Calculations on CsYRuH6 (F-43m) with PBE0 yield a theoretical direct band gap of 3.757 eV. With DFT (r2SCAN), we obtain for Al2As2InSb (Pm) a minimum optical phonon frequency ω_min at the Γ point (imaginary modes negative) of 32.61 cm-1. Calculations on double perovskite La2NaO6Os (at 300 K) with DFT (r2SCAN) yield a lattice thermal conductivity along the a axis of 3.4 W/mK, a LTC along the b-axis of 2.9 W/mK and a c-axis phonon thermal conductivity kph of 3.2 W/mK. In the lab, Ni3P (I-4) shows a volume of 10.98 Å³/atom (diffraction). With rVV10, we obtain for Ni3P (I-4) an average volume per atom of 11 Å³/atom. With DFT (r2SCAN), we obtain for AlF6PdRb (Pnma) (at 300 K) a median mean free path (MFP) of heat-conducting phonons of 1.1 nm, a median heat-carrier speed of 1.7 km/s and a median relaxation time τ of the heat carriers of 0.62 ps. Calculations on NOV (I41md) with optB88-vdW yield a formation energy of -1.8 eV/atom. Calculations on B2BaC2 (P4/mbm) with DFT (r2SCAN) yield a principal EFG component Vzz at the Ba site of -19.4 ×10²¹ V/m², a η of the EFG at Ba of 0.00, an absolute value of the nuclear quadrupole coupling constant of barium of 110 MHz, a highest-frequency Ba NQR line of 55.2 MHz, a principal EFG component Vzz at the B site of 2.69 ×10²¹ V/m² and a η of the EFG at B of 0.13. With HSE06+SOC, we obtain for conduction electrons in FInO (Fddd) a maximum power factor divided by relaxation time at room temperature of 2.2 ×10¹⁰ W/(m K² s), a maximum power factor divided by relaxation time at 600 K of 6.1 ×10¹⁰ W/(m K² s) and a maximum power factor divided by relaxation time at 900 K of 11 ×10¹⁰ W/(m K² s). With HSE06+D3(BJ), we obtain for S5SeTi3 (P3m1) a theoretical band gap of 0.3 eV. With DFT (r2SCAN), we obtain for IrNiW2 (Pmm2) an average W Bader charge of 0.69 e, an average Ni Bader charge of -0.31 e and an average Ir Bader charge of -1.06 e. With r2SCAN with HSE06 band edges, we obtain for a H interstitial (H_i) in CdSO4·H2O (P21/c) (in the growth that favours it most) a formation energy E_f of the defect with charge +1 for a Fermi level at the top of the valence band of -1.94 eV and a formation energy E_f of the defect with charge -1 for a Fermi level at the top of the valence band of 6.61 eV. Calculations on Ru5Sc2Si3 (P4/mbm) with DFT (r2SCAN) yield a nearest-neighbour Ru–Si distance of 2.34 Å and a nearest-neighbour Sc–Si distance of 2.71 Å. Calculations on CaIn6Mg6 (Immm) with DFT (r2SCAN) yield an average volume of calcium atoms by Bader partitioning of 16.7 Å³, an average volume of magnesium atoms by Bader partitioning of 8.1 Å³ and an average volume of indium atoms by Bader partitioning of 41.3 Å³. Calculations on AsMgPSn(010) (Cc) (top layer SnAsP, then Mg, from the bulk band edges) with r2SCAN+rVV10 yield a surface IP of 5.5 eV. Calculations on MgRhY (P-62m) with DFT (PBEsol) yield a minimum optical phonon frequency ω_min at the Γ point (imaginary modes negative) of 94.45 cm-1. Calculations on Nb on Zr's site in SrZr6O2F22 (P63mc) (site 6c at 0.17 0.83 0.38) with r2SCAN with HSE06 band edges (remark: The perfect crystal gains by a distortion that a defect or a carrier set off in another calculation, so it is probably unstable at 0 K, and these numbers are for the undistorted form) yield a (0/−) level relative to the valence band maximum of 6.29 eV. Measurements on O7Si2Y2 (phase not stated) find a density of 4.06 g/cm³. With DFT (r2SCAN), we obtain for y-O7Si2Y2 a mass density of 4.06 g cm⁻³, an energy relative to the most stable decomposition products of 6 meV atom⁻¹ and a crystal binding energy relative to isolated atoms of 6.91 eV/atom. With DFT (r2SCAN), we obtain for Ca2MgMoO6 (P-1) a mass density of 3.86 g cm⁻³, an energy relative to the most stable decomposition products of 90 meV atom⁻¹ and a crystal binding energy relative to isolated atoms of 5.66 eV/atom. Calculations on Co2MoRu (Pmm2) with DFT (r2SCAN) yield a ħω_p of 3.71 eV, a Fermi-surface rms average of vF of 2.93 ×10⁵ m/s, a resistivity–mean free path product (ρλ) of 11.5 ×10⁻¹⁶ Ω m², a lowest plasma frequency ωp of 3.48 eV, a maximum plasma frequency of 3.95 eV and a resistivity × MFP along the best axis of 9.94 ×10⁻¹⁶ Ω m². Calculations on Sr2Pt2SiGe5 (Amm2) with MACE-MPA-0 (machine-learned potential) yield a B0 of 74 GPa. With PBEsol+SOC, we obtain for ordered Hf0.5Ti0.5N (R-3m) an electrical resistivity along the a axis at room temperature of 17 μΩ-cm and an electrical resistivity along the c axis at room temperature of 19 μΩ-cm. Calculations on holes in AsCu3S3Se (Cm) with r2SCAN+SOC (remark: The undoped crystal's own electrons and holes change the coefficient by 10 μV/K or more up to 10²⁰ per cm³ at 300 K, up to 10²¹ at 600 K and up to 10²¹ at 900 K, and the second set's often at heavier doping and lower temperature too. Those values hang on the overlap, and on giving electrons and holes the same relaxation time. r2SCAN can close a real gap. HSE06 gives these bands a gap of 0.39 eV) yield a Seebeck coefficient α for a doping density of 1e+18/cm³ at room temperature of 34 μV/K, a Seebeck coefficient α for a doping density of 1e+19/cm³ at room temperature of 36 μV/K, a Seebeck coefficient α for a doping density of 1e+20/cm³ at room temperature of 53 μV/K and a Seebeck coefficient α for a doping density of 1e+21/cm³ at room temperature of 56 μV/K. With SOGGA, we obtain for tetragonal YC2 (I4/mmm) (+2% biaxial strain in the (001) plane) a minimum optical phonon frequency ω_min at the Γ point (imaginary modes negative) of 312.7 cm-1. With DFT (r2SCAN), we obtain for BiO3Sr (R3) an energy of the nonpolar reference structure relative to the polar phase of 54.3 meV atom⁻¹.